Calculated properties

We ran r2SCAN on the (013) facet of Ba-Au-Ga compound Ba2AuGa (Amm2) and found that its surface formation energy is 0.54 J/m^2.
When Ti3O4F4 (P-4m2) is calculated with r2SCAN, the volume per atom is 11.7 Å^3/atom.
We ran PBEsol on TiNbCAs (P4/mmm) (remark: without LO-TO splitting) and found that its highest Γ-point phonon frequency is 420 cm-1.
When AuCu3-type ScGa3 ((111) plane strained biaxially by -1.5%) is calculated with PBEsol (remark: without LO-TO splitting), the highest Γ-point phonon frequency is 269 cm-1.
We ran r2SCAN on BaRh2H7 (barium rhodium hydride) (Cmmm) and found that its volume per atom is 9.4 Å^3/atom.
We ran LDA on the K-Pd-In compound KPdIn (F-43m) (under an applied pressure of 1.5 GPa) and found that its mean density of states in a window of roughly ±0.2 eV centred on E_F is 0.515 states/eV per atom.
We ran LDA on antifluorite dirubidium selenide and found that its theoretical VBM–CBM gap is 1.62 eV.
When K3NbS4 (potassium niobium sulfide) (R3m) is calculated with r2SCAN, the volume per atom is 29.3 Å^3/atom.
As measured, CoCrO4 (phase not stated) has a density of 4 g/cm³ (298 K). We ran r2SCAN+rVV10 on CoCrO4 (Cmcm) and found that its volumetric mass density is 4.26 g cm⁻³, its ΔE vs. competing phases is 36 meV atom⁻¹ and its cohesive energy (E_coh) is 5.04 eV per atom.
We ran rev-vdW-DF2, an upper bound on Sn3F8 (tritin octafluoride) (P21/c) and found that its energy gain from the polar distortion is 0.0 meV atom⁻¹ and its energy barrier for polarization reversal is 0.0 meV atom⁻¹.
We ran r2SCAN, from the optical spectrum on ScCuSi (P63/mmc) and found that its intraband plasma frequency is 3.31 eV.
When ordered ZnS0.5Te0.5 (P-4m2) ((110) plane strained biaxially by -0.75%) is calculated with Stillinger-Weber (force field), the lowest zone-centre optic mode frequency (negative when imaginary) is 121.2 cm-1.
We ran PET-OMAD-S (machine-learned potential) on LiPbI3 (lithium lead triiodide) (Pm-3m) and found that its lowest zone-centre optic mode frequency (negative when imaginary) is -148.7 cm-1.
When TlPbPO4(001) (Pnma) (against: CdTe) is calculated with HSE06, with the vacuum from r2SCAN+rVV10, the surface ionisation potential at the HSE06 level is 6.23 eV and the surface HSE06 electron affinity is 1.61 eV.
Experimentally, FeGa2S4 (P-3m1) has a volume of 19.91 Å³/atom (diffraction). We ran r2SCAN+rVV10 on FeGa2S4 (iron thiogallate) (I-4) and found that its volume per atom is 20.8 Å^3/atom.
We ran r2SCAN on Cr2RuGe (chromium ruthenium germanide) (F-43m) and found that its volumetric mass density is 8.52 g cm⁻³, its ΔE vs. competing phases is 86 meV atom⁻¹, its cohesive energy (E_coh) is 4.38 eV per atom and its D(E_F) is 0.51 per eV per atom.
We ran PBEsol on wurtzite Si0.5Ge0.5 ((0001)-plane biaxial strain: -2.4%, cell clamped out of plane) and found that its strain energy per atom is 17.62 meV atom⁻¹ and its mean in-plane stress σ_∥ (positive = tensile) is -5.725 GPa.
We ran r2SCAN on LaZrN2 (I41/amd) and found that its net spin moment is 0.00 μB per atom.
When ZnTh2HfP2N8 (P1) is calculated with PBEsol, the volumetric mass density is 7.81 g cm⁻³.
When K2PtC2 (potassium platinum carbide) (P-3m1) is calculated with PBE, the volume per atom is 24.3 Å^3/atom.
We ran PBE+D3(BJ) on a 2D form of HfSSe (P3m1) (N = 2 layers) and found that its surface ionisation energy is 5.70 eV.
When KCuFe2S4 (potassium copper iron sulfide) (Pc) is calculated with r2SCAN, the net spin moment is 0.00 μB per atom.
When Li2PbO2 (lithium lead oxide) (C2/c) is calculated with r2SCAN, the volume per atom is 11.9 Å^3/atom.
We ran PBEsol on the Y-Mg-Hg compound YMgHg2 (Fm-3m) and found that its ρ(300 K) with SOC for 8 nm × 8 nm wire is 23.7 μΩ-cm.
When the Lu-Pd-Pt compound Lu2PdPt (Fm-3m) is calculated with PBEsol with the coupling to phonons, the Sommerfeld constant γ is 6.52 mJ/(mol K²).
We ran PBEsol on AgTe2Se (I4/mmm) (uniaxially strained by -1.5% along [001]) (remark: without LO-TO splitting) and found that its highest Γ-point phonon frequency is 141 cm-1.
We ran r2SCAN on LaCu2 (P6/mmm) (at 10 GPa) and found that its mean density of states in a window of roughly ±0.2 eV centred on E_F is 0.564 states/eV per atom, its Fermi velocity averaged over the Fermi surface is 5.673 10⁵ m/s, its directionally averaged bare plasma frequency is 5.559 eV, its free-carrier plasma energy in the ab plane is 5.897 eV, its bare c-axis plasma frequency ω_p,c is 4.812 eV and its direction-averaged ρλ is 10.52 10⁻¹⁶ Ω m².
We ran r2SCAN on K2UTiO6 (Fm-3m) and found that its volumetric mass density is 5.69 g cm⁻³, its ΔE vs. competing phases is 20 meV atom⁻¹ and its cohesive energy (E_coh) is 5.88 eV per atom.
We ran r2SCAN+U on Cr2OF3 (C2/c) and found that its net spin moment is 0.50 μB per atom.
We ran r2SCAN+rVV10 on Ba3SnN (barium tin nitride) (P63/mmc) and found that its volume per atom is 33.7 Å^3/atom.
When alpha-phosphorus(V) nitride (C2/c) is calculated with HSE06, the high-frequency dielectric constant ε_∞ is 3.65, the lowest zone-center optical phonon frequency is 82 cm-1 and the maximum zone-center phonon frequency with LO-TO splitting is 1555 cm-1.
When α-chromic oxide is calculated with r2SCAN, the net spin moment is 0.00 μB per atom.